C15 CaPt2 (Fd-3m)
functional: SevenNet-0 (machine-learned potential)
volume: 19 Å³/atom

lautite (CuAsS) (Pnma)
functional: DFT (PBEsol)
volume: 19 Å³/atom
experiment: volume 19.37 Å³/atom (diffraction)

cubic VW (Pm-3m)
functional: AM05
volume: 14 Å³/atom

rhombohedral NaSbTe2 (R-3m)
functional: DFT (PBEsol)
volume: 31 Å³/atom

hexagonal Ac3AgSnS7 (P63)
functional: HSE06 hybrid DFT
volume: 30 Å³/atom

La2MnGeO6 (R-3)
functional: r2SCAN+U
volume: 12 Å³/atom

cubic potassium hexaiodotellurate (K2TeI6) (Fm-3m)
functional: r2SCAN+rVV10
volume: 43 Å³/atom

C54 TiSi2 (Fddd)
functional: DFT (PBE)
volume: 14 Å³/atom
experiment: volume 14.14 Å³/atom (diffraction)

tetragonal double perovskite Sr2GaSbO6
functional: DFT (PBE)
volume: 13 Å³/atom

rock-salt barium telluride
functional: DFT (PBEsol)
volume: 42 Å³/atom
experiment: volume 42.62 Å³/atom (diffraction)

rhombohedral RbO3I (R3m)
functional: SevenNet-l3i5+D3(BJ) (machine-learned potential)
volume: 19 Å³/atom
experiment: RbO3I (Pm-3m): volume 18.47 Å³/atom (diffraction)

wurtzite zinc(II) oxide (P63mc), +0.75% biaxial strain in the (0001) plane
functional: DFT (PBE)
volume: 13 Å³/atom
experiment: unstrained ZnO (P63mc): volume 11.90 Å³/atom (298 K, diffraction)

orthorhombic potassium germanide (KGe) (Cmcm)
functional: r2SCAN meta-GGA
volume: 33 Å³/atom
experiment: KGe (P-43n): volume 32.65 Å³/atom (296 K, diffraction)

Heusler ScCu2In (Fm-3m)
functional: DFT-LDA
volume: 15 Å³/atom
experiment: volume 16.09 Å³/atom (diffraction)

tetragonal silver(I) oxide (Ag2O) (I41/amd)
functional: DFT (PBE)
volume: 16 Å³/atom
experiment: Ag2O (Pn-3m): volume 17.98 Å³/atom (diffraction)

RbLiZn3S4 (I-4m2)
functional: HSEsol
volume: 21 Å³/atom

tetragonal CdIn2 (I4/mmm)
functional: r2SCAN meta-GGA
volume: 25 Å³/atom

trigonal ReGaSi (P3212)
functional: r2SCAN meta-GGA
volume: 14 Å³/atom

trigonal Zr2PCl2 (P-3m1)
functional: optB86b-vdW
volume: 21 Å³/atom

cubic Mg3GaN (Pm-3m)
functional: DFT (PBEsol)
volume: 15 Å³/atom

monoclinic Ti2GeSi3 (C2)
functional: r2SCAN meta-GGA
volume: 14 Å³/atom

cubic ScRu3C (Pm-3m)
functional: DFT (PBEsol)
volume: 13 Å³/atom

tetragonal CrCo (P4/mmm)
functional: DFT (PBE)
volume: 11 Å³/atom

tetragonal TiWO2(PO4)2 (P4/n)
functional: r2SCAN+rVV10
volume: 11 Å³/atom